{"compound": "Sr2ZnAs2", "space_group": "Cmc21", "system": "positive charge carriers (holes)", "method": "r²SCAN + SOC", "remark": "The undoped crystal's own electrons and holes change the coefficient by 10 μV/K or more up to 10¹⁸ per cm³ at 900 K, and the second set's often at heavier doping and lower temperature too. Those values hang on the gap, and on giving electrons and holes the same relaxation time. r2SCAN usually makes a gap too narrow. HSE06 gives these bands a gap of 1.12 eV", "highest power factor over relaxation time (300 K) [×10¹⁰ W/(m K² s)]": 4.2, "highest power factor over relaxation time (600 K) [×10¹⁰ W/(m K² s)]": 14, "highest power factor over relaxation time (900 K) [×10¹⁰ W/(m K² s)]": 25}
{"compound": "TaInO2", "space_group": "R-3m", "method": "LDA", "volume [Å³ per atom]": 13.8}
{"compound": "Ca3SbAs", "space_group": "Cmce", "method": "HSE", "computed least direct gap [eV]": 0.26, "computed band gap with spin-orbit coupling [eV]": 0.20, "computed least direct gap with spin-orbit coupling [eV]": 0.20}
{"compound": "PbI2 monolayer/TiS2 interface", "method": "r²SCAN+rVV10", "unrelaxed work of separation [J/m²]": 0.198, "spacing [Å]": 3.44, "work function of the contact [eV]": 6.01, "change of vacuum level on adding the sheet [eV]": -0.199}
{"compound": "CaMgRuH6", "space_group": "F-43m", "system": "point defect Fe_Ru, 1/4 substitution", "method": "HSE", "computed widest gap near the Fermi level [eV]": 3.875, "computed gap between filled and empty levels [eV]": 3.875}
{"compound": "Ti2Mn2Ir2ZnAl", "space_group": "P-4m2", "method": "r²SCAN", "magnetic moment [μB per atom]": 0.00}
{"compound": "glassy silicon aluminum titanium oxide (Si0.5Al0.25Ti0.25O1.875)", "method": "r²SCAN+rVV10", "remark": "a learned potential made the glass", "Cahill-Pohl minimum thermal conductivity at 300 K [W/(m K)]": 1.1, "Cahill-Pohl minimum thermal conductivity at high temperature [W/(m K)]": 1.2, "longitudinal speed of sound [km/s]": 5.77, "transverse speed of sound [km/s]": 3.36}
{"compound": "K2NaIrF6", "space_group": "I4/m", "method": "HSE", "computed least direct gap [eV]": 4.62, "computed band gap with spin-orbit coupling [eV]": 4.32, "computed least direct gap with spin-orbit coupling [eV]": 4.32}
{"compound": "MgGa2GeN4", "space_group": "I-42m", "system": "at 300 K", "method": "r²SCAN", "cubic forces at classical thermal displacements percent of harmonic": 14, "four phonon percent of heat carrying phonons scattering": 2, "tunnelling percent of conductivity": 0.00}
{"compound": "K3VO(CO3)(O2)2", "space_group": "Cm", "method": "r²SCAN", "electronic permittivity": 2.55, "ionic permittivity": 4.12, "refractive index": 1.60, "birefringence": 0.028, "reflectance below the gap": 0.053, "electronic polarisability [Å³ per formula unit]": 15.6}
{"compound": "Zr2NiGe", "space_group": "P21/m", "method": "GGA-PBEsol", "volume [Å³ per atom]": 17.4}
{"compound": "Mg6InSn", "space_group": "P4/mmm", "method": "r²SCAN", "unscreened plasma energy of free electrons [eV]": 7.04, "least unscreened plasma energy over polarisations [eV]": 6.82, "lowest plasmon [eV]": 11.91, "plasmonic quality −ε1/ε2 at 633 nm": 0.81, "sunlight absorbed by an opaque piece [%]": 23, "daylight through a 10 nm film [%]": 14}
{"compound": "Li6HO(PO4)", "space_group": "F-43m", "method": "r²SCAN", "energy above hull [meV/atom]": 74, "cohesive energy [eV/atom]": 4.31, "density [g/cm³]": 1.88}
{"compound": "amorphous Si36Ge8Se56", "method": "r²SCAN with HSE06's shift", "remark": "a learned potential made the glass; this method failed a lab check: Tauc gap, between like materials", "computed Tauc gap [eV]": 1.923}
{"compound": "Zn4InGaO7", "space_group": "P63/mmc", "system": "diffusion of interstitial Zn, ion charge: 2, path: the easiest", "method": "HSE06 on a learned potential's paths", "migration barrier [eV]": 0.91}
{"compound": "LaScAg2Cd2P4", "space_group": "P3m1", "system": "SL with (m, n) = (1, 1)", "method": "WC", "hole mass (harmonic mean over directions) [m_e]": 0.180}
{"compound": "CaFeF5", "space_group": "P21/c", "method": "HSE", "computed band gap [eV]": 5.10}
{"compound": "Li3Se4", "space_group": "P1", "method": "r²SCAN+rVV10 with the gap of HSE06, with independent particles", "film's extinction coefficient k at 193 nm": 0.98, "film's refractive index n at 193 nm": 2.28}
{"compound": "Y3CrB7", "space_group": "Cmcm", "method": "r²SCAN", "resistivity times mean free path along worst axis [×10⁻¹⁶ Ω m²]": 203}
{"compound": "monoclinic HfO2", "space_group": "P21/c", "system": "Nb on Hf's site next to Si on Hf's site", "method": "HSE", "binding energy (positive if they attract) (Nb_Hf(+1) + Si_Hf(+1) → Nb_Hf–Si_Hf(+2)) [eV]": 0.15, "binding energy (positive if they attract) (Nb_Hf(+1) + Si_Hf(0) → Nb_Hf–Si_Hf(+1)) [eV]": 0.38, "binding energy (positive if they attract) (Nb_Hf(0) + Si_Hf(0) → Nb_Hf–Si_Hf(0)) [eV]": 0.06, "binding energy (positive if they attract) (Nb_Hf(-1) + Si_Hf(0) → Nb_Hf–Si_Hf(-1)) [eV]": 0.18, "binding energy (positive if they attract) (Nb_Hf(-1) + Si_Hf(-1) → Nb_Hf–Si_Hf(-2)) [eV]": 0.00}
{"compound": "double perovskite Ba2MgWO6", "space_group": "Fm-3m", "system": "Mg on Ba's site", "method": "DD-RSH-CAM", "transition level above valence band (+2/+1) [eV]": 1.16, "transition level below conduction band (+2/+1) [eV]": 4.36, "transition level above valence band (+1/0) [eV]": 1.51, "transition level below conduction band (+1/0) [eV]": 4.01, "transition level above valence band (0/-1) [eV]": 4.95, "transition level below conduction band (0/-1) [eV]": 0.58}
{"compound": "KCdClF2", "space_group": "P4/mmm", "method": "r²SCAN", "electron density of states mass [m_e]": 0.41, "effective density of conduction states at 300 K [per cm³]": 6.6e+18, "distance to the next conduction band [eV]": 3.65, "hole mass [m_e]": 1.0, "hole density of states mass [m_e]": 4.1, "effective density of valence states at 300 K [per cm³]": 2.1e+20}
{"compound": "corundum-type indium oxide", "space_group": "R-3c", "method": "r²SCAN", "volume [Å³ per atom]": 12.8, "experimental value": "volume 12.61 Å³/atom (diffraction)"}
{"compound": "Sc3Au2Al3", "space_group": "P-62m", "method": "r²SCAN", "colour CIELAB (L*)": 80, "colour CIELAB (a*)": 0.00, "colour CIELAB (b*)": 3, "colour CIELAB (C*)": 3}